{"compound": "CaNpCl6", "space_group": "R-3", "method": "HSE06", "calculated energy band gap [eV]": 3.50}
{"compound": "Sr5As4", "space_group": "Cmce", "method": "HSE06+SOC", "undoped conductivity σ divided by scattering time τ at 600 K [×10¹⁸ per Ω m s]": 0.00067, "undoped conductivity σ divided by scattering time τ at 900 K [×10¹⁸ per Ω m s]": 0.029}
{"compound": "RaCuCdF7", "space_group": "P21/c", "system": "temperature: 300, mass of: Ra, mass: 137.3", "method": "Boltzmann equation in r2SCAN+U, with Ra's mass set to 137.3", "remark": "without scattering by spins", "average lattice thermal conductivity at 300 K (BTE, r2SCAN+U) with the atomic mass of one element changed [W m-1 K-1]": 0.92, "phonon thermal conductivity κ_ph in the best heat-conducting direction at 300 K with the mass of one atomic species altered (Boltzmann transport, r2SCAN with a Hubbard U correction) [W m-1 K-1]": 0.97, "lowest directional κ_L at 300 K (r2SCAN+U, phonon BTE, one element's mass altered) [W m-1 K-1]": 0.87, "lattice thermal conductivity anisotropy ratio κ_max/κ_min at 300 K (BTE, r2SCAN+U, one element's mass changed)": 1.11, "r2SCAN+U BTE mean phonon thermal conductivity κ_ph at 300 K with no isotope disorder and the mass of one element substituted [W m-1 K-1]": 0.92, "κ_L along a at 300 K (r2SCAN+U BTE, one element's mass changed) [W m-1 K-1]": 0.90}
{"compound": "SnV5(PO4)6", "space_group": "P1", "method": "r2SCAN+U", "total spin mag. moment incl. SO coupling [μB per formula unit]": 3.00}
{"compound": "Ru4CoAl5", "space_group": "P4/mmm", "method": "r²SCAN", "calculated energy band gap [eV]": 0.00}
{"compound": "C10H14N2O3", "space_group": "P-1", "method": "r2SCAN+rVV10", "electron DOS effective mass [m_e]": 10, "effective density of states in the conduction band at 300 K [per cm³]": 8e+20, "energy difference between the first and second conduction bands [eV]": 0.06, "hole effective mass [m_e]": 5.4, "DOS effective mass m*_DOS (holes) [m_e]": 4.9, "valence band effective density of states N_v at 300 K [per cm³]": 2.7e+20}
{"compound": "NaH6TeO6F", "space_group": "R3", "method": "r²SCAN", "Kurtz–Perry effective second-harmonic generation coefficient d_KP [pm/V]": 0.64, "largest nonlinear optical coefficient d with fundamental and second harmonic polarised in the same direction [pm/V]": 1.48, "Miller's delta [pm/V]": 0.172}
{"compound": "Cs2BiSb2", "space_group": "Fmmm", "method": "r2SCAN+rVV10", "calculated energy band gap [eV]": 0.33}
{"compound": "Fe2Rh3Pt3", "space_group": "Pmmm", "method": "r2SCAN+SOC", "anisotropy constant K [MJ/m³]": 1.51, "magnetic anisotropy ΔE [meV per magnetic atom]": 0.53, "magnetic anisotropy field H_K [T]": 4.2, "magnetic hardness parameter κ": 1.51, "upper limit of the energy product [kJ/m³]": 166, "spin contribution to the magnetization [T]": 0.91}
{"compound": "TlCdCrCl6", "space_group": "P312", "system": "neutral antisite Cd on the Cl sublattice, relative to the pure elements, supercell of 27 atoms", "method": "HSE06", "E_f [eV]": 2.40}
{"compound": "CrFe2", "space_group": "P-3m1", "method": "r²SCAN", "reflectance at 450 nm [%]": 59, "reflectance at 550 nm [%]": 57, "reflectance at 633 nm [%]": 56, "reflectance at 650 nm [%]": 56}
{"compound": "Ca3La2Si4", "space_group": "P21/c", "method": "r²SCAN", "nearest-neighbour spacing d(Si–Si) [Å]": 2.44, "NN Ca–Si separation [Å]": 2.99, "NN La–Si separation [Å]": 3.16}
{"compound": "In2TeSe4", "space_group": "I4/m", "system": "Se monovacancy", "method": "HSE06", "(2+/0) thermodynamic transition level above the valence band edge [eV]": 0.65, "(2+/0) thermodynamic transition level below the conduction band edge [eV]": 1.40, "(0/2−) thermodynamic transition level above the valence band edge [eV]": 1.78, "(0/2−) thermodynamic transition level below the conduction band edge [eV]": 0.27}
{"compound": "Ti3Al", "space_group": "Pmmn", "method": "r²SCAN", "remark": "metallic, and in good metals electrons carry most of the heat", "electronic heat conductivity λ_e at 300 K by the Wiedemann–Franz–Lorenz law [W m-1 K-1]": 9.6, "Pugh ratio (K/G)": 1.58, "longitudinal wave velocity [km s⁻¹]": 6.87, "sound velocity v_T (shear mode) [km s⁻¹]": 4.02, "average acoustic velocity [km s⁻¹]": 4.46, "Θ_D [K]": 520, "amorphous limit of the lattice thermal conductivity [W m-1 K-1]": 1.3, "lab value": "Ti3Al (P63/mmc): Debye temperature 495 K (polycrystal, calorimetric, specific heat)"}
{"compound": "Hf2ZrLiN", "space_group": "P4/mmm", "method": "PET-OMat-S (machine-learned potential)", "remark": "without LO-TO splitting", "maximum zone-center phonon frequency (no LO-TO splitting) [cm⁻¹]": 552}
{"compound": "rhombohedral YOF", "space_group": "R-3m", "system": "Mo interstitial", "method": "DD-RSH-CAM", "remark": "further charges may be stable", "(6+/5+) thermodynamic transition level above the valence band edge [eV]": 1.54, "(6+/5+) thermodynamic transition level below the conduction band edge [eV]": 6.99, "(5+/4+) thermodynamic transition level above the valence band edge [eV]": 2.15, "(5+/4+) thermodynamic transition level below the conduction band edge [eV]": 6.39, "(4+/3+) thermodynamic transition level above the valence band edge [eV]": 3.21, "(4+/3+) thermodynamic transition level below the conduction band edge [eV]": 5.32}
{"compound": "Tl4PoO", "space_group": "P21/m", "method": "r2SCAN+rVV10", "polonium electric field gradient (V_zz) [×10²¹ V/m²]": -14.8, "EFG asymmetry (Po)": 0.36, "oxygen electric field gradient (V_zz) [×10²¹ V/m²]": 0.56, "EFG asymmetry (O)": 0.84, "absolute value of the nuclear quadrupole coupling constant of oxygen [MHz]": 0.347, "highest NQR transition frequency for O [MHz]": 0.094}
{"compound": "Ba2CuO3", "space_group": "Immm", "method": "r²SCAN", "density of states N(E) averaged over approximately E_F ± 0.2 eV [states/eV per atom]": 0.116}
{"compound": "Mg6HfO8", "space_group": "Fm-3m", "method": "HSE06", "lowest zone-centre optic mode frequency (negative when imaginary) [cm⁻¹]": 155.0}
{"compound": "RaAg2SnSe4", "space_group": "I222", "method": "r2SCAN+rVV10", "energy separation between the two highest valence bands [eV]": 1.59}
{"compound": "YbOBr", "space_group": "P4/nmm", "method": "r2SCAN+rVV10", "mean phonon frequency [cm⁻¹]": 228, "Debye temperature from the mean phonon frequency [K]": 437, "maximum phonon gap [cm⁻¹]": 165, "zero-point energy [meV per atom]": 42.3, "gravimetric heat capacity at constant volume (298 K) [J/g·K]": 0.243}
{"compound": "InAs", "space_group": "R3m", "method": "HSE06+D3", "ΔH_f [eV per atom]": -0.28, "lab value": "InAs (F-43m): formation enthalpy -58.6 kJ/mol (298 K)"}
{"compound": "CsBe2MoF8", "space_group": "R-3", "method": "r2SCAN+U", "⟨V_Bader⟩(Cs) [Å^3]": 36.9, "⟨V_Bader⟩(Be) [Å^3]": 1.3, "⟨V_Bader⟩(Mo) [Å^3]": 12.7, "⟨V_Bader⟩(F) [Å^3]": 15.8}
{"compound": "K2ZnTe2", "space_group": "Ibam", "method": "r2SCAN+rVV10", "energy separation between the two highest valence bands [eV]": 0.00}